SnGeSi8 (P1) by DFT (PBE) => hole mass (harmonic mean over directions) 0.198 m_e
α-MgH2, -0.5% uniaxial strain along [110] by DFT (PBEsol) (remark: doubtful) => uniaxial stress, positive in tension -0.568 GPa
GdMgAu2 (P4/mmm, tetragonal) by DFT (PBE) => density 11.10 g/cm³, cohesive energy 3.55 eV/atom, states at Fermi level 0.63 per eV per atom
Lu3Zn2Ga3WO14 (P321, trigonal) by r2SCAN meta-GGA => density 7.71 g/cm³, energy above competing phases 192 meV/atom, cohesive energy 5.64 eV/atom
beta-brass (CuZn) (Pm-3m, cubic) by rVV10 (remark: without LO-TO splitting) => highest zone-center phonon 193 cm-1
ordered EuBeAs0.5P0.5 (P-6m2, hexagonal) by r2SCAN meta-GGA => formation energy -0.92 eV/atom
PdCu2Sn (P-6m2, hexagonal) by DFT (PBEsol) => lowest optical phonon at the zone centre (negative if imaginary) 82.50 cm⁻¹
cubic K2PdBr6 by a calculation of effective masses (r2SCAN on HSE06+D3's structure, without spin-orbit coupling) => greater of the two carriers' density-of-states masses in r2SCAN 5.26 mₑ
CdBr2 (P-3m1, trigonal) by r2SCAN+rVV10 => density 5.25 g/cm³, energy above competing phases -110 meV/atom, cohesive energy 2.48 eV/atom [lab value: CdBr2 (R-3m): density = 5192 kg/m³ (298 K), cohesive energy = 2.25 eV per atom (heats of formation)]
AgZnI3 (Cm, monoclinic) by r2SCAN+rVV10 => volume 34.6 Å³/atom
Ba2SiSe4 (P21/m, monoclinic) by HSE06 hybrid DFT => calculated band gap 3.25 eV
As2O5 (P212121, orthorhombic) by r2SCAN meta-GGA => density 4.45 g/cm³, energy above competing phases -144 meV/atom, cohesive energy 4.06 eV/atom [lab value: cohesive energy = 4.32 eV per atom; As2O5 (phase not stated): density = 4.32 g/cm³ (described as amorphous powder)]
rhombohedral Cr2Se3 (R-3) by r2SCAN meta-GGA => density 5.53 g/cm³, energy above competing phases -26 meV/atom, cohesive energy 3.75 eV/atom, states at Fermi level 0.03 per eV per atom [lab value: Cr2Se3 (M (monoclinic, I2/m), C2/m): density = 5.8 g/cm³; Cr2Se3 (phase not stated): cohesive energy = 3.47 eV per atom (heats of formation)]
Hf3CoCu2Al3 (P-62m, hexagonal) by r2SCAN meta-GGA => formation energy -0.48 eV/atom
GaAlSb2 (C222) by MS2 => volume 22.7 Å³/atom
rock-salt MgS (Fm-3m) by MACE-MPA-0+D3(BJ) (machine-learned potential) => volume 17.0 Å³/atom [lab value: volume = 17.61 Å³/atom (diffraction)]
NaCl-type HgS by PET-OMAD-S (machine-learned potential) => volume 20.2 Å³/atom [lab value: HgS (F-43m): volume = 25.05 Å³/atom (diffraction)]
Zr3InC (Pm-3m, cubic) by r2SCAN meta-GGA => density 6.98 g/cm³, energy above competing phases 37 meV/atom, cohesive energy 6.06 eV/atom, states at Fermi level 0.45 per eV per atom
ScPt2In (Fm-3m, cubic) by DFT (PBEsol) => volume 17.2 Å³/atom
Ti2CAs (R-3m, rhombohedral) by DFT (PBEsol) => lowest optical phonon at the zone centre (negative if imaginary) 172.6 cm⁻¹, resistivity from phonons at 300 K (in the basal plane) 53.12 μΩ cm, resistivity from phonons at 300 K (along c) 151.6 μΩ cm, electron-phonon coupling constant λ 1.317, electrons' mean free path at 300 K 1.549 nm
TaVN2 (P-6m2, hexagonal), on the lattice of TaNbN2 by DFT-LDA => calculated band gap 0.00 eV
Sc3GaO (Pm-3m, cubic) by anisotropic Eliashberg theory in PBEsol => superconducting temperature by anisotropic Eliashberg theory 0.0 K
CoTaS4 (P21/m, monoclinic) by r2SCAN+rVV10 => calculated band gap 0.24 eV
orthorhombic ZnGeN2 (Pna21) by r2SCAN meta-GGA => electronic permittivity 5.52, lowest optical vibration at Γ 131 cm⁻¹, highest vibration at Γ, with the longitudinal shift 822 cm⁻¹